{"compound": "simple cubic P", "method": "SCAN+rVV10", "volume [Å³/atom]": 14, "measured": "P (Cmce): volume = 19.03 Å³/atom (293 K, diffraction)"}
{"compound": "CuMnO₃F", "space_group": "Imma, orthorhombic", "method": "r2SCAN", "volume [Å³/atom]": 9}
{"compound": "ScCu₄Ga", "space_group": "F-43m, cubic", "method": "r2SCAN", "volume [Å³/atom]": 14}
{"compound": "BaCuSn₃", "space_group": "I4mm, tetragonal", "method": "PBEsol", "volume [Å³/atom]": 26}